DFT results

1. Fr2HgF4 (space group #139): DFT-r2SCAN bulk modulus 32 GPa
2. PbGa4S7 (space group Pc): DFT-r2SCAN mean Bader basin volume (Pb) 30.7 Å³, mean Bader basin volume (Ga) 12.4 Å³, mean Bader basin volume (S) 28.9 Å³
3. Hf3Ni2Zn (space group #123): DFT-r2SCAN permittivity at 633 nm (ε1) -2.5, permittivity at 633 nm (ε2) 16
4. Na(110)/Ta-terminated Ta2N(10−11) (ε-Fe2N type): r2SCAN+rVV10 work of separation 1.57 J/m², work of adhesion (at most twice the metal's surface energy) 0.53 J/m², contact angle 0 degrees, spacing 2.09 Å
5. Ca2MgRuO6 (space group #12): DFT-r2SCAN elastic constant (C44) 41.0 GPa, elastic constant (C55) 78.1 GPa, elastic constant (C66) 41.8 GPa, elastic constant (C15) -5.2 GPa, elastic constant (C25) -5.5 GPa, elastic constant (C35) -23.1 GPa
6. Li3PaNp2Te6 (space group #12): r2SCAN+rVV10 electrons per atom (filled shells, Te 5s) 1.7, band centre from the Fermi level (filled shells, Te 5s) -11.73 eV, electrons per atom (filled shells, Te 5p) 4.6, band centre from the Fermi level (filled shells, Te 5p) -3.38 eV
7. Y3Zn2Ga (space group P4/mmm): DFT-r2SCAN electrons per atom (filled shells, Y 4d) 2.4, band centre from the Fermi level (filled shells, Y 4d) -1.80 eV, electrons per atom (filled shells, Zn 3d) 9.9, band centre from the Fermi level (filled shells, Zn 3d) -7.18 eV, electrons per atom (filled shells, Ga 4s) 1.2, band centre from the Fermi level (filled shells, Ga 4s) -6.32 eV
8. potassium perrhenate (KReO4) (space group #88): DFT-HSE06 electronic permittivity 2.59, refractive index 1.61, birefringence 0.037, reflectance below the gap 0.055, electronic polarisability 8.39 Å³ per formula unit; vs experimental value: refractive index 1.643 (tetragonal, at 589 nm)
9. natrochalcite-type NaCo2Mo2O10H3: r2SCAN+U elastic constant (C46) 2.4 GPa
10. K2Sb4S7 (space group #15), T = 300 K: r2SCAN+rVV10 frequency below which heat is carried in 100 nm grains (50%) 30 cm-1, frequency below which heat is carried in 100 nm grains (90%) 127 cm-1
11. ScHfZr2 (space group R3m): DFT-r2SCAN states at the Fermi level per eV per atom of its element (Sc 3d) 0.76, states at the Fermi level per eV per atom of its element (Hf 5d) 0.81, states at the Fermi level per eV per atom of its element (Zr 4d) 1.10
12. C2H20CdN6O12S2 (space group #2): DFT-HSE06 computed band gap 6.21 eV
13. chalcopyrite silver aluminium selenide: DFT-r2SCAN density 4.947 g/cm³, mean distance to the nearest neighbour 2.462 Å, lattice constant a 5.997 Å, lattice constant c 10.93 Å, shortest distance from Ag to another atom 2.662 Å; vs experimental value: density 5.07 g/cm³ (chalcopyrite, X-ray), a = 5.968, c = 10.77 Å (chalcopyrite, 298 K)
14. ordered Sn0.5Ge0.5 (space group #44), +3.38% shear, axes [010] and [100]: GFN1-xTB (tight binding) lowest optical phonon at the zone centre (negative if imaginary) 25.62 cm⁻¹
15. tetragonal yttrium oxyfluoride (space group #129), +1.5% shear, axes [110] and [001]: CAM-B3LYP computed smallest direct gap 9.915 eV; vs experimental value: unstrained YOF (R-3m): band gap 7.2 eV (powder)
16. K3Cr(AsO4)2 (space group #164): r2SCAN+U mean Bader basin volume (K) 18.1 Å³, mean Bader basin volume (Cr) 7.8 Å³, mean Bader basin volume (As) 7.5 Å³, mean Bader basin volume (O) 15.3 Å³
17. hexagonal boron nitride, complex formed by a boron vacancy defect and a nitrogen vacancy defect: DFT-HSE06 (remark: the host may rearrange around v_B–v_N(+2); v_B can rearrange into a lower defect) binding energy (positive if they attract) (Fermi level at the valence band's top) 3.79 eV
18. HfZrAu4Cu2Zn4 (space group C2/m): SevenNet-l3i5 (machine-learned potential) (remark: doubtful: it relaxed to a cell whose proportions differ from the given one's by over 8%) shear modulus (Hill average) 13.95 GPa, Young's modulus (Hill average) 40.14 GPa, highest zone-centre vibration of the computed cell 192.9 cm⁻¹, energy of mixing from ZrAu2CuZn2 and HfAu2CuZn2 in the P-3m1 structure -0.774 meV/atom, Poisson's ratio (Hill average) 0.439, longitudinal speed of sound in a polycrystal 3.277 km/s
19. Hf10Ga6N (space group P-31m): DFT-r2SCAN resistivity times mean free path along worst axis 26.6 ×10⁻¹⁶ Ω m²
20. Ag2BeGeSe4 (space group I-4), Ge vacancy: r2SCAN with HSE06 band edges (remark: further charges may be stable) unpaired electrons (charge +2) 0.00, unpaired electrons (charge +1) 1, unpaired electrons (charge 0) 0.00, unpaired electrons (charge -1) 1, unpaired electrons (charge -2) 2, unpaired electrons (charge -3) 1
21. ordered Mg0.5Zn0.5InF3 (space group #225): DFT (LDA) electron effective mass 0.41 electron masses
22. Cs2TaCl6 (space group #225): DFT-r2SCAN formation energy -1.98 eV per atom; vs experimental value: formation enthalpy -1.97 eV/atom (single crystal, 298 K)
23. ordered Ca2NCl0.5I0.5 (space group #187): DFT-PBEsol (remark: without LO-TO splitting) highest zone-center phonon 485 cm⁻¹
24. BaAg2SiSe4 (space group I-42m), +0.5% biaxial strain in the (001) plane: MS-B86bl volume 27.0 Å³ per atom